Simulation summary

## ZrO$_2$ (P4$_2$/nmc)
DFT (r2SCAN) results
specific heat at 300 K: 0.471 J/(g K)

## TiP2O7 (Pa-3), electrons
HSE06 + spin-orbit coupling results
highest power factor over relaxation time (300 K): 12 ×10¹⁰ W/(m K² s)
highest power factor over relaxation time (600 K): 18 ×10¹⁰ W/(m K² s)
highest power factor over relaxation time (900 K): 18 ×10¹⁰ W/(m K² s)

## C$_{10}$H$_{16}$Cl$_4$Se (C2/c)
r2SCAN+rVV10 results
bulk modulus: 13 GPa

## glassy O$_{66.67}$Ti$_{33.33}$, Pt interstitial defect
hybrid DFT (HSE06) results
remark: this method missed its lab check; a learned potential made the glass; often inside a band
standard deviation over sites of the vertical level above valence band (charge +3 to +4): 0.35 eV

## ZrInCuTeSe$_2$ (Cmcm)
r2SCAN+rVV10 results
colour CIELAB (L*): 72
colour CIELAB (a*): 1
colour CIELAB (b*): 2
colour CIELAB (C*): 2

## half-Heusler CoNbSb (F$\bar{4}$3m)
r2SCAN + spin-orbit coupling results
orbital moments (spins along a, Nb): -0.018 μB
orbital moments (spins along a, Co): 0.026 μB

## WGaLaO$_6$ (P312)
GW (G0W0@r2SCAN) results
calculated band gap: 4.45 eV

## W$_2$Ca$_6$N$_6$O (R$\bar{3}$), under 3 GPa
DFT (r2SCAN) results
change in volume: -3.552 %

## ZnCd$_4$S$_5$ (R3m), small hole polaron
DFT (r2SCAN) results
remark: no self-trapped carrier was found
trapping energy: 0.00 eV

## BaAl$_2$O$_4$(0001) [P6$_3$22] deposited on AlN(10$\bar{1}$0) [P6$_3$mc]
r2SCAN+rVV10 results
work of separation: 2.81 J/m²
shortest distance across: 1.79 Å
interface dipole: -0.61 eV

## Al$_3$RhSc$_3$Ge$_2$ (P$\bar{6}$2m)
DFT (r2SCAN) results
states at the Fermi level: 0.30 per eV per atom

## In$_2$NaCs$_3$Br$_6$ (C2/m)
r2SCAN+rVV10 results
electron density of states mass: 0.65 m_e
effective density of conduction states at 300 K: 1.3e+19 per cm³
distance to the next conduction band: 1.07 eV
hole mass: 2.7 m_e
hole density of states mass: 4.1 m_e
effective density of valence states at 300 K: 2.1e+20 per cm³

## BeAl2SiN4 (I-42m), Mn on Al's site
hybrid DFT (HSE06) results
transition level above valence band (+2/+1): 0.95 eV
transition level below conduction band (+2/+1): 3.74 eV
transition level above valence band (+1/0): 1.65 eV
transition level below conduction band (+1/0): 3.04 eV
transition level above valence band (0/-1): 2.53 eV
transition level below conduction band (0/-1): 2.16 eV

## ThCs$_2$F$_6$ (Immm)
DFT (r2SCAN) results
field gradient Vzz (Cs): -7.40 ×10²¹ V/m²
field gradient's asymmetry (Cs): 0.24
quadrupole coupling size (Cs): 0.614 MHz
highest NQR line (Cs): 0.131 MHz
field gradient Vzz (Th): -25.1 ×10²¹ V/m²
field gradient's asymmetry (Th): 0.99

## ZrSe$_2$S (P2$_1$/m)
r2SCAN+rVV10 results
bulk over shear modulus: 1.55
longitudinal sound speed: 3.82 km/s
transverse sound speed: 2.25 km/s
mean sound speed: 2.49 km/s
Debye temperature: 261 K
minimum lattice thermal conductivity: 0.57 W/(m K)

## Sr$_3$Ge$_2$As$_4$ (C2/c)
r2SCAN+rVV10 results
volume: 27.6 Å³ per atom
expt.: Sr3Ge2As4 (P21/c): volume = 27.21 Å³/atom (diffraction)

## 4H-SiC (P63mc), Co on Si's site, site 2b at 1/3 2/3 0.25
r2SCAN with HSE06 band edges results
zero phonon line (hole capture at charge -1): 1.73 eV
relaxation energy (hole capture at charge -1): 0.28 eV
mean phonon energy (hole capture at charge -1): 82 meV
lower bound on the Huang Rhys factor (hole capture at charge -1): 3.5
classical barrier to nonradiative capture (hole capture at charge -1): 1.85 eV
emission peak if radiative (hole capture at charge -1): 1.44 eV

## PtY$_2$CaO$_6$ (P2$_1$/c)
DFT (r2SCAN) results
static dielectric constant: 19.8

## GaIn$_2$Lu$_2$N$_5$ (R$\bar{3}$m)
DFT (r2SCAN) results
lowest optical phonon at the zone centre (negative if imaginary): 55.00 cm⁻¹
mean electronic relative permittivity: 8.267
long-wavelength refractive index (mean over directions): 2.875

## InAsTe3 (R3m)
DD-r2SCANH with spin-orbit coupling results
excess of the least direct gap over the band gap by DD-r2SCANH: 0.31 eV

## C$_4$H$_{20}$MnN$_2$O$_{10}$S$_2$ (P$\bar{1}$)
hybrid DFT (HSE06) results
sizes of the largest moments within atomic spheres (Mn): 4.30 μB

## AuTi$_3$O (Pm$\bar{3}$m)
DFT (r2SCAN) results
volume: 13.9 Å³ per atom

## SnAgLiCl$_6$ (P$\bar{3}$1c)
DFT (r2SCAN) results
electron density of states mass: 0.59 m_e
effective density of conduction states at 300 K: 1.1e+19 per cm³
distance to the next conduction band: 0.44 eV
hole mass: 1.4 m_e
hole density of states mass: 9.1 m_e
effective density of valence states at 300 K: 6.9e+20 per cm³

## C10H18CaO5 (P-1)
r2SCAN+rVV10 results
electron density of states mass: 7.5 m_e
effective density of conduction states at 300 K: 5.2e+20 per cm³
distance to the next conduction band: 0.02 eV
hole mass: 46 m_e
hole density of states mass: 20 m_e
effective density of valence states at 300 K: 2.3e+21 per cm³